| Element | Electron affinity (eV) |
|---|---|
| neodymium | 0.097 |
| nitrogen | unbound |
| argon | unbound |
| molybdenum | 0.75 |
| gadolinium | 0.21 |
| barium | 0.14 |